DFT results

We ran DD-r2SCANH on RbYIn2Br6 (R3) and found that its computed Eg is 5.15 eV.

When Ir3Si5 (P2_1/c, No. 14) is calculated with r2SCAN meta-GGA, the computed Eg is 1.09 eV. In the lab, it shows a band gap of 1.2 eV (monoclinic, 300 K, indirect).

We ran HSE06 hybrid DFT on C17H11Cl2CuN3 (P-1) and found that its computed Eg is 3.01 eV.

When Mg2RuH6 (Fm-3m) is calculated with optB88-vdW, the computed Eg is 3.11 eV.

When ZnS (P3m1, No. 156) (under biaxial strain of +2.4% in the (0001) plane, other dimensions fixed) is calculated with GW (G0W0@PBE), the computed Eg is 3.07 eV. As measured, unstrained ZnS (zincblende, F-43m) has a band gap of 3.8 eV (direct).

We ran HSE06 hybrid DFT on SrLaAgTeSe2 (Cmcm, No. 63) and found that its computed Eg is 1.97 eV.

We ran r2SCAN+rVV10 on Mn3Cr3Te8 (R-3m) and found that its computed Eg is 0.00 eV.

We ran r2SCAN+rVV10 on K4MnSc3Te8 (R-3m, No. 166) and found that its computed Eg is 0.00 eV.

When CoAu3 (R-3m, No. 166) is calculated with HSE06 hybrid DFT, the computed Eg is 0.00 eV.

We ran HSE06 hybrid DFT on Rb3NdBi2Se6 (C2/m) (remark: 4f levels left out) and found that its computed Eg is 2.56 eV.

When ordered Sr2Sb0.5As0.5 (P4/mmm, No. 123) is calculated with HSE06 hybrid DFT, the computed Eg is 0.00 eV.

When BaHgSe2 (Pmc2_1, No. 26) (lattice parameters and atomic positions from r2SCAN+rVV10) is calculated with an optimally tuned hybrid with spin-orbit coupling, the computed Eg is 1.83 eV. Experimentally, BaHgSe2 (Pmc21) has a band gap of 1.56 eV (optical diffuse reflectance spectroscopy).

We ran MN12-SX on Al6PAs4Sb (Pmm2, No. 25) (constrained to the Ga6PAs4Sb lattice) and found that its computed Eg is 1.68 eV.

When MnRh3H4 (Pm-3m, No. 221) is calculated with HSE06 hybrid DFT, the computed Eg is 0.00 eV.

When C5H7BClNO2 (Pc) is calculated with HSE06 hybrid DFT, the computed Eg is 4.54 eV.

We ran HSE06 hybrid DFT on ordered Cd0.25Zn0.75O (I-42m, No. 121) and found that its computed Eg is 1.89 eV. In the lab, Cd0.25Zn0.75O (alloy, P63mc) shows a band gap of 2.46 eV (film, near-band-edge luminescence).

When Cs3UNp2S6 (C2/m, No. 12) is calculated with HSE06 hybrid DFT, the computed Eg is 0.63 eV.

When SnZnSe2 (R3m, No. 160) (at 2 gigapascals) is calculated with vdW-DF2, the computed Eg is 0.63 eV.

We ran DFT (PBEsol) on Zr6NbN7 (R-3, No. 148) and found that its computed Eg is 0.00 eV.

We ran r2SCAN+rVV10 on C13H13ClN4O7 (P-1, No. 2) and found that its computed Eg is 2.44 eV.

When RuAuNi4Si6 (Pmm2, No. 25) is calculated with HSE06 hybrid DFT, the computed Eg is 0.00 eV.

When Nowotny–Juza LiMgAs is calculated with PBEsol+D3, the computed Eg is 1.22 eV.

We ran MS2 on L12 Pt3In (Pm-3m) (+1.6% uniaxial strain along [110]) and found that its computed Eg is 0.00 eV. In experiments on unstrained Pt3In (Cu3Au type, Pm-3m), the band gap is 0 eV (a metal, no gap).

When Ag3CuIn2 (Amm2, No. 38) is calculated with AM05, the computed Eg is 0.00 eV.

When YPd (Cmcm, No. 63) is calculated with optB88-vdW, the computed Eg is 0.00 eV.

We ran HSE06 hybrid DFT on Ta3W (P4/mmm, No. 123) and found that its computed Eg is 0.00 eV.

We ran r2SCAN meta-GGA on B19 MoRh and found that its computed Eg is 0.00 eV. When MoRh (phase not stated) is measured, the band gap is 0 eV (a metal, no gap).

We ran HSE06 hybrid DFT on LuBeAsTe (P3m1) and found that its computed Eg is 0.48 eV.

We ran HSE06 hybrid DFT on MnTiSe3 (P2_1/m, No. 11) and found that its computed Eg is 0.94 eV.

When NH4SbCl6 (C2/c, No. 15) is calculated with HSE06 hybrid DFT, the computed Eg is 3.41 eV.

When LuFe5P3 (Pnma) is calculated with r2SCAN meta-GGA, the computed Eg is 0.00 eV.

We ran HSE06 hybrid DFT on Sc6Bi2SbTe3 (C2/m, No. 12) (-1.5% equibiaxial strain in (001)) and found that its computed Eg is 0.00 eV.